Calculated properties

[r2SCAN+rVV10] Cmcm BaPd(010) on P-4m2 InGaSb2(001) [zincblende (100)]: minimum distance across the interface d_min = 2.45 angstrom, dipole-induced potential shift at the interface = -2.22 eV
[r2SCAN with HSE06 band edges] MgSc2S4 (Fd-3m), Al on Mg's site, in the growth that favours it most: formation energy at the VBM for charge state +1 = -2.10 eV, formation energy at the VBM for charge state 0 = 0.49 eV
[r2SCAN] LaRuSn2 (Cmcm): average interband ε₂ between 800 and 2500 nm = 26
[HSE06] Cu2SmLiP2 (P-3m1, #164), free holes: maximum power factor divided by relaxation time at room temperature = 4.8 ×10¹⁰ W/(m K² s), maximum power factor divided by relaxation time at 600 K = 16 ×10¹⁰ W/(m K² s), maximum power factor divided by relaxation time at 900 K = 29 ×10¹⁰ W/(m K² s)
[r2SCAN] Ca4Au10In3 (Cmce): average volume per atom = 20.9 Å³/atom [measured: volume = 20.62 Å³/atom (273 K, diffraction)]
[r2SCAN+U] InCoBa2O5 (P2_1, #4): electron DOS effective mass = 17 m₀, Nc at room temperature = 1.8e+21 cm⁻³, energy of the next same-spin conduction band above the lowest conduction band = 0.00 eV, hole effective mass = 5.9 m₀, hole DOS effective mass = 6.7 m₀, 300 K effective density of valence-band states NV = 4.4e+20 cm⁻³
[r2SCAN+U+rVV10] CuN4H12I4 (C2/m): saturation magnetisation μ_0M_s = 0.037 T
[LDA] MnCa2Cl6 (R-3, #148) (remark: doubtful): electron effective mass m* = 4.10 m₀
[r2SCAN] Al7C3N3 (P6_3mc, #186): mean Bader atomic volume of aluminum = 4.1 Å³, mean Bader atomic volume of carbon = 19.9 Å³, mean Bader atomic volume of nitrogen = 18.5 Å³
[r2SCAN+U] KMnF3 (potassium manganese trifluoride) (I4/mcm, #140): hull distance = 0.0 meV/atom, ρ = 3.44 g/cc [measured: KMnF3 (perovskite, Pm-3m): density = 3.42 g/cm³]
[r2SCAN] DyNiP (P63/mmc), (10-14) surface, ending in NiP over 2 Dy: specific surface energy = 1.46 J/m²
[r2SCAN] Na3SbF6 (R3, #146) (remark: doubtful): directionally averaged hole effective mass (harmonic mean) = 5.129 m₀
[r2SCAN] Y2ZnS4 (Pnma), at 600 K: percentage ratio of third-order to harmonic forces under classical thermal sampling = 28, percentage contribution of four-phonon processes to the scattering of heat-carrying phonons = 13, percentage of κ_lat carried by phonon coherences = 14
[r2SCAN] MoRuNi (P21/m), (010) surface, 10.6 Å film: electronic density of states near the Fermi level (within about 0.2 eV) = 1.008 states/eV per atom
[HSE06] SnV2WO8 (Cmmm): calculated band gap Eg = 1.21 eV
[r2SCAN] V4SrNa2O12 (P4/nbm, #125), at 300 K: phonon frequency below which 50% of the heat is carried for a grain size of 100 nm = 57 cm⁻¹
[rVV10] C38H40Cl6N6O2S2 (P-1, #2), at 2 GPa (remark: doubtful): electron effective mass m* = 0.95 m₀
[r2SCAN] Al3InN3As (P3m1, #156): E_f = -0.68 eV atom⁻¹
[r2SCAN+rVV10] Bi4Ir (R-3m, #166) (remark: metallic, and in good metals electrons carry most of the heat): ratio of bulk to shear moduli (K/G) = 3.40, longitudinal elastic wave velocity (vl) = 1.97 km/s, vt = 0.91 km/s, average acoustic velocity = 1.02 km/s, Debye temperature TD = 96 K, theoretical minimum κL = 0.21 W/m·K
[r2SCAN+rVV10] BiNd2 (I4/mmm, #139): maximum ρλ over the transport axes = 42.3 ×10⁻¹⁶ Ω m², spin polarisation of the current = 32 %
[r2SCAN] Au2PdFe (P4/mmm, #123): unscreened intraband plasma energy = 6.07 eV, minimum Drude plasma frequency over polarization directions = 5.74 eV, Q_LSP (−ε′/ε″) at 633 nm = 0.34, solar absorptance αs (opaque) = 33 %, T_lum (film thickness 10 nm) = 24 %, spectral width of the indefinite-permittivity range = 0.00 eV
[r2SCAN] Co2BaB2 (I4/mmm, #139): absolute value of eQV_zz/h at the cobalt nucleus = 20.4 MHz, highest ν_NQR(Co) = 4.36 MHz, electric field gradient Vzz at B = 1.10 ×10²¹ V/m², ηQ(B) = 0.00, absolute value of eQV_zz/h at the boron nucleus = 1.08 MHz, highest ν_NQR(B) = 0.541 MHz
[r2SCAN] Be2CuP2N5 (Cmc2_1, #36): net magnetic moment μ = 0.00 μB per atom
[r2SCAN] Ag2Eu (Imma, #74): reflectance at a wavelength of 450 nm = 60 %, reflectance at a wavelength of 550 nm = 63 %, reflectance at a wavelength of 633 nm = 64 %, reflectance at a wavelength of 650 nm = 63 %